Simulation summary

rhombohedral Hg$_2$Zn$_4$S$_5$Se [No. 160] by DFT-PBEsol => mean atomic volume 22 Å3/atom
LaFe2In [Pmma] by DFT-r2SCAN => mean atomic volume 21 Å3/atom
tetragonal zirconium telluride (ZrTe) [No. 129] by r²SCAN+D3(BJ) => mean atomic volume 25 Å3/atom; vs lab value: ZrTe (P-6m2): volume 23.63 Å³/atom (diffraction)
orthorhombic Zn$_2$AsN$_3$ [No. 36] by DFT-HSE06 => mean atomic volume 12 Å3/atom
triclinic ZnHg$_4$S$_4$Se [No. 1] by DFT-HSE06 (remark: doubtful: two programs disagree under PBEsol) => mean atomic volume 25 Å3/atom
monoclinic C$_{12}$H$_{12}$S$_4$ [No. 14], P = 4 GPa by SevenNet-0+D3(BJ) (machine-learned potential) => mean atomic volume 8 Å3/atom; vs lab value: C12H12S4 (P21/c) at ambient pressure: volume 10.66 Å³/atom (296 K, diffraction)
Sr2Pd4In3Sb [P-4m2] by DFT-r2SCAN => mean atomic volume 24 Å3/atom
cubic NbCu$_3$Po$_4$ [No. 215] by r²SCAN+rVV10 => mean atomic volume 27 Å3/atom
tetragonal Ir-In compound IrIn$_2$ [No. 140] by DFT-r2SCAN => mean atomic volume 20 Å3/atom
monoclinic BaPTe$_3$ [No. 14] by r²SCAN+rVV10 => mean atomic volume 35 Å3/atom
cubic Ba$_3$SiO [No. 221] by DFT-r2SCAN => mean atomic volume 31 Å3/atom
9R Li [No. 166] by MEAM (force field) => mean atomic volume 21 Å3/atom; vs lab value: volume 21.06 Å³/atom (20 K, diffraction)
CuAg5Sn2 [Pm] by PET-OMat-S (machine-learned potential) => mean atomic volume 19 Å3/atom
tetragonal iron cobalt silicide (FeCoSi$_2$) [No. 123] by DFT-PBEsol => mean atomic volume 10 Å3/atom
K2Cu2ThS4 [C2/m] by DFT-r2SCAN => mean atomic volume 23 Å3/atom
orthorhombic SrCaZnSbAs [No. 36] by r²SCAN+rVV10 => mean atomic volume 27 Å3/atom
cubic ReO$_3$ by DFT-r2SCAN => mean atomic volume 13 Å3/atom; vs lab value: volume 13.02 Å³/atom (diffraction)
tetragonal Zr-Pd-Au compound ZrPd$_2$Au [No. 139] by DFT-r2SCAN => mean atomic volume 17 Å3/atom
orthorhombic Gd-Ni-Al compound GdNiAl$_4$ [No. 63] by DFT-r2SCAN => mean atomic volume 17 Å3/atom
tetragonal barium samarium uranium oxide (Ba$_2$SmUO$_6$) [No. 87] by r²SCAN+U => mean atomic volume 17 Å3/atom
tetragonal strontium gold zinc silicide (SrAuZn$_2$Si) [No. 107] by DFT-r2SCAN => mean atomic volume 20 Å3/atom
orthorhombic zinc mercury tin sulfide (Zn$_2$HgSnS$_4$) [No. 25] by DFT-HSE06 => mean atomic volume 19 Å3/atom
rhombohedral cesium zinc arsenide (Cs$_4$ZnAs$_2$) [No. 166] by DFT-PBEsol => mean atomic volume 44 Å3/atom
rhombohedral indium bismuth selenide (In$_2$BiSe) [No. 166] by DFT-HSE06 => mean atomic volume 28 Å3/atom